First-principles data

r2SCAN predicts that Ti8Co2Bi in C2/m has a maximum integrated spin magnetization within an atomic sphere of 0.63 μB.
r2SCAN gives Ti3Pt2Ga in P4/mmm a maximum integrated spin magnetization within an atomic sphere of 0.74 μB.
r2SCAN gives BaMn2P2 in I4/mmm a maximum integrated spin magnetization within an atomic sphere of 3.70 μB. In the lab, it shows an ordered moment of 4.2 μB (for Mn, give or take 0.1, at a low temperature).
r2SCAN gives MnAl3 in I4/mmm a maximum integrated spin magnetization within an atomic sphere of 2.91 μB.
r2SCAN gives TaMnGa in Imma a maximum integrated spin magnetization within an atomic sphere of 3.06 μB and an altermagnetic stabilisation energy, min E_other − min EAM of -28 meV per magnetic atom.
r²SCAN+U gives CsCrW2O8 in P-3m1 a maximum integrated spin magnetization within an atomic sphere of 2.39 μB.
r²SCAN+U predicts that NaTl3Cu4Te2O12 in C2/m has a maximum integrated spin magnetization within an atomic sphere of 0.68 μB and an altermagnetic stabilisation energy, min E_other − min EAM of -1.9 meV per magnetic atom.
r2SCAN predicts that Gd2W4O15 in P21/c has a maximum integrated spin magnetization within an atomic sphere of 6.87 μB and an altermagnetic stabilisation energy, min E_other − min EAM of 0.0 meV per magnetic atom.
r2SCAN gives FeNiSb4 in P2/m a maximum integrated spin magnetization within an atomic sphere of 1.44 μB.
r2SCAN predicts that Mo5Cr in Cmmm has a maximum integrated spin magnetization within an atomic sphere of 1.40 μB.
r2SCAN gives Mg2FePt9 in P4/mmm a maximum integrated spin magnetization within an atomic sphere of 3.55 μB.
r2SCAN predicts that Zr2CoNi3Si4 in P-4m2 has a maximum integrated spin magnetization within an atomic sphere of 1.05 μB.